We ran PBE0 on InNbO4 (P2/c) and found that its computed E_g is 5.6 eV. Measurements on Cs3As (P63cm) find a = 10.783, c = 11.147 Å (293 K, diffraction). When Cs3As (P63cm) is calculated with revTPSS, the a-axis lattice constant is 10.878 angstrom and the c is 11.266 angstrom. When PrAl2Si2 (P-3m1) is calculated with r2SCAN, the plasma frequency is 4.5 eV, the RMS Fermi speed is 0.70 ×10⁶ m/s, the Allen–Dynes logarithmically averaged phonon energy is 20 meV, the α²F(ω)/ω-weighted RMS phonon energy is 28 meV, the λ⟨ω²⟩ is 230 meV² and the phonon energy at which the cumulative electron-phonon coupling λ(ω) reaches half its total is 20 meV. Measurements on Cu2SnS3 (phase not stated) find a hole mass of 1.8 m_e. When monoclinic Cu2SnS3 is calculated with HSE06 with spin–orbit coupling, the electron effective mass along the lightest direction is 0.13 m_e, the conduction-band effective mass along the heaviest axis is 0.15 m_e, the electron density-of-states effective mass is 0.13 m_e, the effective conduction band density of states (300 K) is 1.1e+18 cm⁻³, the hole effective mass is 0.56 m_e and the smallest principal hole effective mass is 0.24 m_e. We ran r2SCAN on germanium at the aluminum position (site 3 of 3) in GaAl5P6 (P-4m2) (1 out of 20) and found that its substitutional energy is 2.3 eV. We ran r2SCAN on Sr2Cu2Ga (C2/c) and found that its ε′(633 nm) is -7.3 and its ε″(633 nm) is 14. When a RbCuFCl2(100) slab (I4/mcm) (10.9 Å slab) is calculated with HSE12s, the computed E_g is 0.0 eV. We ran r2SCAN+rVV10 on Rb4MnPu3S8 (R-3m) and found that its magnetic polarization J is 0.24 T and its spin polarisation at the Fermi level is 100 %. We ran MACE-MPA-0 (machine-learned potential) on Mo2TiSi3 (Amm2) ([010] axis strained uniaxially by -0.75%) and found that its lowest zone-centre optic mode frequency (negative when imaginary) is 104.1 cm⁻¹. When α-P3N5 (C2/c) (absolute temperature 600 K) is calculated with r2SCAN, the ω at 50% κ_ph accumulation is 207 cm⁻¹ and the ω at 90% κ_ph accumulation is 646 cm⁻¹. We ran r2SCAN+rVV10 shifted to the HSE06 gap on C12H14N4 (P-1) and found that its n (λ = 589 nm, E at 42° to a) is 1.60, its RI at 589 nm (vibration direction 37° from b) is 1.97 and its n (λ = 589 nm, E at 49° to a) is 2.15. When KSnH (P21/m) is calculated with r2SCAN, the electron effective mass is 0.16 m_e. When Rb2Ba2Te3 (I213) is calculated with r2SCAN+rVV10, the compression modulus is 25 GPa. We ran HSE06 on an AlNb4Te4Se4(111) slab (F-43m) (top layer Nb, then 3 Se, from the bulk band edges) and found that its surface ionization potential (IP) is 4.5 eV. When Tl3Tm2ScS6 (C2/m) is calculated with r2SCAN, the number of electrons in occupied 6s states per Tl atom is 1.9, the occupied Tl 6s band center relative to the valence band maximum is -4.78 eV, the number of electrons in occupied 6p states per Tl atom is 0.9, the number of electrons in occupied 5d states per Tm atom is 1.8, the number of electrons in occupied 3d states per Sc atom is 1.6 and the number of electrons in occupied 3p states per S atom is 4.7. We ran r2SCAN on Cr6FeCoB4 (Amm2) and found that its N(E) within ~0.4 eV of E_F is 0.708 states/eV per atom.